Task: estimate the r²SCAN result for AuSc$_2$Si$_3$ [#69].
Answer: compression modulus 113 GPa

Q: What does r²SCAN give for ZnTiWO6 [P-31c]?
A: The compression modulus is 156 GPa.

Task: estimate the r²SCAN result for MgPd2Zn2 [C2/m].
Answer: compression modulus 113 GPa

Task: estimate the r²SCAN result for Al$_6$HfSc [#123].
Answer: compression modulus 103 GPa

Task: estimate the r²SCAN result for Al$_4$Zn [#166].
Answer: compression modulus 92 GPa

As measured, Nb2SnC (P63/mmc) has a bulk modulus of 180 GPa (211 MAX phase, hexagonal, powder, 300 K, high-pressure synchrotron XRD in DAC).
Task: estimate the RPA result for Nb2SnC MAX phase [P63/mmc] (on the r2SCAN structure).
Answer: compression modulus 178 GPa

Q: What does r²SCAN give for Pt$_5$Mg$_2$B [#107]?
A: The compression modulus is 151 GPa.

Task: estimate the r²SCAN result for MoTa$_4$Nb [#12].
Answer: compression modulus 207 GPa

Task: estimate the PET-MAD-S 1.6 (machine-learned potential) result for Ga$_4$ScLuS$_8$ [#12].
Answer: compression modulus 71 GPa

Task: estimate the GGA-PBEsol result for Zn$_4$Sc$_3$Si$_2$ [#189].
Answer: compression modulus 105 GPa

Q: What does r²SCAN give for AgTiSc$_2$N [#123]?
A: The compression modulus is 126 GPa.

Task: estimate the r²SCAN result for Au$_3$Ag$_2$MgCa [#5].
Answer: compression modulus 89 GPa

Task: estimate the r²SCAN result for DyPd2Ge [Pnma].
Answer: compression modulus 129 GPa

Task: estimate the r²SCAN+U result for MnMgB$_2$O$_5$ [#2].
Answer: compression modulus 124 GPa

Task: estimate the r²SCAN result for Co$_8$FeBaSi$_4$ [#140].
Answer: compression modulus 161 GPa

Task: estimate the r²SCAN result for Pd5Cu2Ag [I4/mmm].
Answer: compression modulus 168 GPa